Task: estimate the PBEsol+DMFT result for TaCoTe5 (space group Cmcm).
Answer: electronic heat capacity coefficient γ 9.331 mJ/(mol K²)

Q: What does PBEsol+DMFT give for Co2TaAl3 (space group Cmmm)?
A: The electronic heat capacity coefficient γ is 12.786 mJ/(mol K²).

Task: estimate the PBEsol+DMFT result for the (10-10) surface of Ta2RuN3 (space group P-62m) (4.4 Å film).
Answer: electronic heat capacity coefficient γ 21.450 mJ/(mol K²)

Experimentally, NiSe2 (Pa-3) has a Sommerfeld coefficient of 8.49 mJ/(mol K²) (by heat capacity).
Task: estimate the PBEsol+DMFT result for NiSe2 (space group P-3m1).
Answer: electronic heat capacity coefficient γ 3.849 mJ/(mol K²)

Task: estimate the PBEsol+DMFT result for Ni4TeSSe6 (space group Cm).
Answer: electronic heat capacity coefficient γ 14.96 mJ/(mol K²)

Q: What does PBEsol+DMFT give for Mo2CrTaN4 (space group P-3m1)?
A: The electronic heat capacity coefficient γ is 18.352 mJ/(mol K²).

Task: estimate the PBEsol+DMFT result for Cu2CrSe4 (space group I-42m) (-1% uniaxial strain along [001]).
Answer: electronic heat capacity coefficient γ 1.043 mJ/(mol K²)

Q: What does PBEsol+DMFT give for CrRu3Al2 (space group Cmmm)?
A: The electronic heat capacity coefficient γ is 24.054 mJ/(mol K²).

Task: estimate the PBEsol+DMFT result for VRu2TiN4 (space group P3m1).
Answer: electronic heat capacity coefficient γ 9.144 mJ/(mol K²)

Task: estimate the PBEsol+DMFT result for SrIrFeGe2 (space group F222).
Answer: electronic heat capacity coefficient γ 22.965 mJ/(mol K²)

Q: What does PBEsol+DMFT give for AlMo3 (space group Immm)?
A: The electronic heat capacity coefficient γ is 8.504 mJ/(mol K²).

Q: What does PBEsol+DMFT give for MoSSe (space group P21/m)?
A: The electronic heat capacity coefficient γ is 1.341 mJ/(mol K²).

Task: estimate the PBEsol+DMFT result for NbRuCoGa (space group F-43m) (on the lattice of NbRuCoAl).
Answer: electronic heat capacity coefficient γ 21.416 mJ/(mol K²)

Q: What does PBEsol+DMFT give for Cr2MoVN4 (space group P-6m2) (P-6m2 order with 18% unlike pairs)?
A: The electronic heat capacity coefficient γ is 15.520 mJ/(mol K²).

Task: estimate the PBEsol+DMFT result for LiRuO3 (space group P21/m).
Answer: electronic heat capacity coefficient γ 9.875 mJ/(mol K²)

Task: estimate the PBEsol+DMFT result for Mg4CuSe5 (space group Immm).
Answer: electronic heat capacity coefficient γ 5.89 mJ/(mol K²)

Task: estimate the PBEsol+DMFT result for Ta4Nb2C3 (space group P31m).
Answer: electronic heat capacity coefficient γ 5.238 mJ/(mol K²)

Task: estimate the PBEsol+DMFT result for Cu4CoAl5 (space group P4/mmm).
Answer: electronic heat capacity coefficient γ 10.92 mJ/(mol K²)

Task: estimate the PBEsol+DMFT result for Fe2PtAl3 (space group P4/mmm).
Answer: electronic heat capacity coefficient γ 17.928 mJ/(mol K²)

Task: estimate the PBEsol+DMFT result for VSn2S4Se2 (space group C2/m).
Answer: electronic heat capacity coefficient γ 36.297 mJ/(mol K²)

Q: What does PBEsol+DMFT give for TiZrSn2P2 (space group P4mm)?
A: The electronic heat capacity coefficient γ is 7.788 mJ/(mol K²).

Task: estimate the PBEsol+DMFT result for RuAl2 (space group I4/mmm).
Answer: electronic heat capacity coefficient γ 0.666 mJ/(mol K²)

Q: What does PBEsol+DMFT give for NbFe4B2 (space group Cmmm)?
A: The electronic heat capacity coefficient γ is 23.947 mJ/(mol K²).

Q: What does PBEsol+DMFT give for NiCu2Sn2Sb2 (space group Cm)?
A: The electronic heat capacity coefficient γ is 6.937 mJ/(mol K²).

Q: What does PBEsol+DMFT give for TiPtZn (space group Cmcm) (on the lattice of HfPtZn)?
A: The electronic heat capacity coefficient γ is 5.082 mJ/(mol K²).

Task: estimate the PBEsol+DMFT result for Mg2NbAg3 (space group P4/mmm).
Answer: electronic heat capacity coefficient γ 7.572 mJ/(mol K²)

Task: estimate the PBEsol+DMFT result for the (010) surface of HfCo6Ga5 (space group Cmmm) (12.2 Å film).
Answer: electronic heat capacity coefficient γ 39.06 mJ/(mol K²)

Task: estimate the PBEsol+DMFT result for CrWB8 (space group P2/m) (1 + 1 superlattice).
Answer: electronic heat capacity coefficient γ 2.86 mJ/(mol K²)

Task: estimate the PBEsol+DMFT result for Ti2MoAu (space group Fm-3m).
Answer: electronic heat capacity coefficient γ 11.072 mJ/(mol K²)

Task: estimate the PBEsol+DMFT result for the (110) surface of CoPdZn2 (space group P4/mmm) (6.2 Å film).
Answer: electronic heat capacity coefficient γ 26.780 mJ/(mol K²)

Task: estimate the PBEsol+DMFT result for NiAl3 (space group Cmcm).
Answer: electronic heat capacity coefficient γ 2.868 mJ/(mol K²)

Experimentally, V3Ge (Pm-3n) has a Sommerfeld coefficient of 32.32 mJ/(mol K²) (by relaxation calorimetry, on a polycrystal).
Q: What does PBEsol+DMFT give for Cr3Si-type V3Ge (+1.2% shear strain between [001] and [110])?
A: The electronic heat capacity coefficient γ is 23.848 mJ/(mol K²).